Computed values

crystal	space group	case	functional	electronic heat capacity coefficient [mJ/(mol K²)]	measured
(0 0 1) perovskite CaNbO3 surface	-	film thickness 5.5 Å	PBEsol+DMFT	8.800	-
Cr5Ni	Cmmm	-	PBEsol+DMFT	20.160	-
Ta15Ru	Pm-3m	at 10 GPa	PBEsol+DMFT	43.55	-
trigonal Ti2Co3Zn	P-3m1	-	PBEsol+DMFT	18.156	-
(10-10) rhombohedral WCo surface	R-3m	film thickness 3.9 Å	PBEsol+DMFT	14.392	-
trigonal Ti6O	P-31m	under biaxial strain of -3.6% in the (11-20) plane	PBEsol+DMFT	16.870	-
(0001) rhombohedral NiSnSb surface	R-3m	film thickness 14.1 Å	PBEsol+DMFT	4.989	-
orthorhombic Co3Pd4Ni	Pmm2	uniaxial strain ε = -1% along [010]	PBEsol+DMFT	287.84	-
VNb	Cmmm	-	PBEsol+DMFT	9.782	Nb0.5V0.5 (alloy, Im-3m): Sommerfeld coefficient = 8.16 mJ/(mol K²)
hexagonal Zr3Ti3Ga2	P-6m2	using the Zr3Ti3Sn2 cell parameters	PBEsol+DMFT	20.648	-
SnMo3Se8	R-3	-	PBEsol+DMFT	98.93	-
(11-20) rhombohedral MgTi2C surface	R-3m	film thickness 4.6 Å	PBEsol+DMFT	13.948	-
Zr2CuPdAl2	C2/m	-	PBEsol+DMFT	18.024	-
RuPb2	I4/mcm	-	PBEsol+DMFT	6.972	-
ScIrCoSi	F-43m	-	PBEsol+DMFT	26.284	-
cubic NiNb	Pm-3m	-	PBEsol+DMFT	8.284	-
NiPd2Tl	P4/mmm	-	PBEsol+DMFT	69.56	-
(1 0 0) tetragonal LaIrRhSnP surface	P4/nmm	film thickness 6.2 Å	PBEsol+DMFT	4.960	-
iron digermanide (FeGe2)	-	(100)-oriented slab, around 9 angstroms thick, outermost germanium swapped out for lead	PBEsol+DMFT	23.778	-
Co2PtNi3Al6	P2/m	-	PBEsol+DMFT	28.09	-
NiSi	Pmmn	-	PBEsol+DMFT	1.204	NiSi (Pnma): Sommerfeld coefficient = 1.73 mJ/(mol K²)
TiCo3	R-3m	(0001) surface, 12.3 Å film	PBEsol+DMFT	33.272	-
hexagonal SnFe3Ge2	P6/mmm	uniaxial strain ε = -0.5% along [11-20]	PBEsol+DMFT	138.42	-
rhombohedral TiIr3O8	R-3	-	PBEsol+DMFT	17.94	-